{"formula": "Li3Sb", "sg": "Fm-3m", "xc": "PBEsol", "volume [Å³ per atom]": 17.1, "measured": "volume 17.64 Å³/atom (diffraction)"}
{"formula": "delta-AuSn", "xc": "PBEsol", "lowest optical phonon at the zone centre (negative if imaginary) [cm⁻¹]": 53.39, "resistivity from phonons at 300 K (in the basal plane) [μΩ cm]": 9.949, "resistivity from phonons at 300 K (along c) [μΩ cm]": 13.95, "electron-phonon coupling constant λ": 0.491, "electrons' mean free path at 300 K [nm]": 10.44, "measured": "resistivity 8 μΩ cm (298 K), resistivity 10 μΩ cm (nickel arsenide structure, 298 K, approximate)"}
{"formula": "Nb2RuC", "sg": "P63/mmc", "xc": "PBEsol", "energy of formation [eV per atom]": -0.37}
{"formula": "K2Mn2AsP", "sg": "P4mm", "xc": "r2SCAN", "density [g/cm³]": 3.42, "energy above competing phases [meV/atom]": 3, "cohesive energy [eV/atom]": 3.09}
{"formula": "LiCdGaF6", "sg": "P-31c", "xc": "PBE", "density [g/cm³]": 4.67, "energy above competing phases [meV/atom]": 25, "cohesive energy [eV/atom]": 3.85}
{"formula": "Zr5Zn3", "sg": "P63/mcm", "xc": "PBE", "energy of formation [eV per atom]": -0.17}
{"formula": "CrCo", "case": "(110) film, about 9 Å thick ({100} on the underlying cubic axes), with Mn for the outermost Cr", "xc": "PBEsol", "remark": "doubtful", "work function [eV]": 4.68}
{"formula": "BePt(CN)2", "sg": "R3m", "case": "compare: mixture", "xc": "PBEsol", "volume in PBEsol [Å³ per atom]": 10.37, "formation energy in PBEsol [eV per atom]": -0.019}
{"formula": "Zr3Po3Cl14", "sg": "P2", "xc": "HSE06 with spin-orbit coupling", "spin splitting at the conduction edge in HSE06 [meV]": 262, "linear coefficient of the conduction edge's spin splitting in HSE06 [eV Å]": 2.00, "share of Rashba's pattern in the conduction edge's spins in HSE06 [%]": 0.0, "share of the conduction edge's spins on one axis in HSE06 [%]": 100, "overall share of the conduction edge's spins on one axis in HSE06 [%]": 100, "valley splitting of the valence edge in HSE06 [meV]": 0.000}
{"formula": "SrCaF4", "sg": "P4/mmm", "case": "compare: mixture", "xc": "LDA against the same mixture", "energy in LDA above the mixture of its competing phases [meV per atom]": 16}
{"formula": "RbClF4", "sg": "I4/mcm", "xc": "r2SCAN", "net moment [μB per atom]": 0.00}
{"formula": "PdAsS", "sg": "P213", "xc": "r2SCAN, from the optical spectrum", "plasma energy of the free electrons [eV]": 2.93}
{"formula": "diamond-cubic Ge", "xc": "PW91", "remark": "doubtful", "density of states within about 0.2 eV of the Fermi level [states/eV per atom]": 0.028}
{"formula": "YBiMoO6", "sg": "Pca21", "xc": "r2SCAN", "net moment [μB per atom]": 0.00}
{"formula": "Zr5In3B", "sg": "P63/mcm", "xc": "PBEsol", "volume [Å³ per atom]": 20.0}
{"formula": "RbK2Au3Bi2", "sg": "R-3m", "xc": "r2SCAN+rVV10", "shear modulus [GPa]": 12.2, "Young's modulus [GPa]": 31.3}
{"formula": "NiIn2S4", "sg": "Imma", "xc": "r2SCAN", "volume [Å³ per atom]": 20.9}
{"formula": "Bi3Se4", "sg": "R-3m", "xc": "r2SCAN+rVV10", "density [g/cm³]": 7.69, "energy above competing phases [meV/atom]": 76, "cohesive energy [eV/atom]": 2.98, "states at Fermi level [per eV per atom]": 0.37}
{"formula": "Li4MgReO6", "sg": "C2", "xc": "r2SCAN", "density [g/cm³]": 5.18, "energy above competing phases [meV/atom]": 23, "cohesive energy [eV/atom]": 4.95}
{"formula": "InAl3P4", "sg": "R3m", "case": "using the InAl3As4 cell parameters", "xc": "rSCAN", "hole mass (harmonic mean over directions) [m_e]": 0.327}
{"formula": "LiCdBO3", "sg": "P-1", "xc": "r2SCAN", "energy of formation [eV per atom]": -2.15}
{"formula": "PdAl", "sg": "P213", "xc": "PBEsol", "computed band gap [eV]": 0.00}
{"formula": "Ba2Fe4Cr2O11", "sg": "R3", "xc": "r2SCAN+U", "density [g/cm³]": 4.82, "energy above competing phases [meV/atom]": 0}
{"formula": "MnFe2O2F4", "sg": "P42/mnm", "xc": "HSE06+D3", "computed band gap [eV]": 2.35}